formula & space group & theory & E$_{form}$ [eV atom⁻¹] & experiment \\
\hline
In$_{3}$Sb$_{3}$SeTe$_{8}$ & Cm, #8 & MACE-MPA-0+D3(BJ) (machine-learned potential) & -0.2 & - \\
defect chalcopyrite mercury gallium telluride & - & GGA-PBEsol & -0.3 & - \\
La$_{2}$ZnSi$_{3}$O$_{10}$ & P$\bar{1}$, #2 & r²SCAN & -3.1 & - \\
molybdenum monoboride & Pnma, #62 & r²SCAN & -0.5 & MoB (phase not stated): formation enthalpy -21 kcal/mol (298 K) \\
Sc$_{5}$MgCoRu & Cm, #8 & r²SCAN & -0.2 & - \\
BaBi$_{2}$NiO$_{6}$ & P2$_{1}$, #4 & r²SCAN+U & -1.6 & - \\
BaSrHfZrO$_{6}$ & F$\bar{4}$3m, #216 & HSE & -3.4 & - \\
osmium diselenide & Pnnm, #58 & r²SCAN & -0.3 & OsSe2 (Pa-3): formation enthalpy -28.7 kcal/mol, or -0.415 eV/atom (298 K) \\
Li$_{3}$NpO$_{5}$ & C2/m, #12 & r²SCAN+rVV10 & -2.4 & - \\
Mo$_{2}$Al$_{3}$ & I4/mmm, #139 & PET-OMat-S (machine-learned potential) & -0.1 & - \\
Sr$_{5}$NbN$_{5}$ & Pbcm, #57 & HSE & -0.9 & - \\
TiAg$_{2}$Al & P4mm, #99 & WC & -0.2 & - \\
silver iron sulfide & Pmc2$_{1}$, #26 & r²SCAN & -0.4 & - \\
Na$_{3}$CeBiO$_{5}$ & C2/m, #12 & r²SCAN & -2.2 & - \\
Cd3C2Se2I4 & Pm & HSE & -0.2 & - \\
Mg2Ni5In3 & R-3m & GGA-PBEsol & -0.2 & - \\
TiIF3 & P4/nmm & r²SCAN+D4 & -2.9 & - \\
Hg$_{3}$AsS$_{4}$Cl & P6$_{3}$mc, #186 & vdW-DF3-opt2 & -0.3 & - \\
HS$_{2}$Br$_{3}$ & P1, #1 & rev-vdW-DF2 & 0.0 & - \\
CsBi3O4I2 & Amm2 & HSE & -1.1 & - \\
BaP$_{3}$ & C2/m, #12 & r²SCAN+rVV10 & -0.8 & - \\
Ba$_{3}$ZrO$_{5}$ & Amm2, #38 & r²SCAN & -3.2 & - \\
CaIrGe$_{2}$ & Cmcm, #63 & r²SCAN & -0.6 & - \\
Hg2Zn2(SO4)3 & C2/c & r²SCAN & -1.3 & - \\
rocksalt hafnium nitride & - & GGA-PBEsol & -1.9 & formation enthalpy -369.2 kJ/mol (298.15 K) \\
Ni$_{2}$AuSn & Fm$\bar{3}$m, #225 & SevenNet-0 (machine-learned potential) & -0.1 & - \\
Na$_{3}$WN$_{3}$ & Cc, #9 & r²SCAN & -0.6 & formation enthalpy -358.7 kJ/mol (high-temperature calorimetry) \\
BaLaAgBr6 & P-6 & r²SCAN+rVV10 & -1.9 & - \\
IrSiS & P2$_{1}$/c, #14 & r²SCAN & -0.7 & - \\
GaGeTe2 & R3m & r²SCAN+rVV10 & -0.2 & - \\
PbHg(SCN)$_{4}$ & I222, #23 & r²SCAN & 0.2 & - \\
lithium peroxide & C2/m, #12 & r²SCAN & -1.5 & Li2O2 (P63/mmc): formation enthalpy -151.7 kcal/mol (298 K) \\